Simulation summary

Formula	Space group	System	experiment	Method	Remark	Result
LiZnP	F-43m	-	-	r2SCAN	-	volumetric heat capacity at 298 K in the harmonic approximation (r2SCAN) 2.32 MJ/(m³·K)
CoAlO$_3$	R32, no. 155	-	-	r2SCAN+U	-	shear modulus G 169 GPa; Young's modulus 418 GPa
K2MgBr4	I4/mmm	-	-	the Bethe-Salpeter equation (on r2SCAN's bands)	-	BSE binding energy of the lowest singlet exciton 0.773 eV; energy offset ΔE of the lowest optically bright exciton from the lowest singlet state 0.000 meV; offset above S$_1$ of the lowest singlet exciton that is not optically dark 0.000 meV; first bright exciton's total oscillator strength 3.38 per nm³; oscillator strength f of the lowest-energy bright exciton, maximized over light polarization 5.1 per nm³; exciton singlet–triplet splitting 139.0 meV
Ta$_2$Nb$_2$SSe$_7$	Cm, no. 8	2D sheet, 1 layer	-	MACE-MPA-0 (machine-learned potential)	doubtful: it includes the strain energy of another functional's geometry	ΔH$_f$ -0.83 eV/atom
YAl2Si2	P-3m1	-	-	r2SCAN	-	ΔH$_f$ -0.41 eV/atom
Li$_2$ScIn	Fm$\bar{3}$m, no. 225	-	-	PBEsol with the coupling to phonons	-	electronic heat capacity coefficient γ$_{el}$ 3.46 mJ/(mol K²)
Ba$_2$Cu$_7$Sb	P312, no. 149	-	-	r2SCAN	-	ρ$_{calc}$ 6.61 g/cm³; decomposition energy ΔE$_d$ (compound minus competing phases) 148 meV/atom; cohesive energy 3.58 eV/atom; DOS(E$_F$) 0.33 per eV per atom
Sc2RhSi2	P4/mbm	-	-	r2SCAN	-	magnetic moment per atom 0.00 μB/atom
Fe3Cr3O8	R-3m	-	-	r2SCAN+U	-	magnetic moment per atom 0.29 μB/atom
NaCuO	Cmcm, no. 63	-	NaCuO (I4/m): volume 15.31 Å³/atom (diffraction)	HSE06	-	volume per atom 17.0 Å³ per atom
BaAlGe	P$\bar{6}$m2, no. 187	-	-	PBE	-	ΔH$_f$ -0.47 eV/atom
SnP2S6	Pnn2	-	-	r2SCAN+rVV10	-	theoretical smallest direct gap 1.30 eV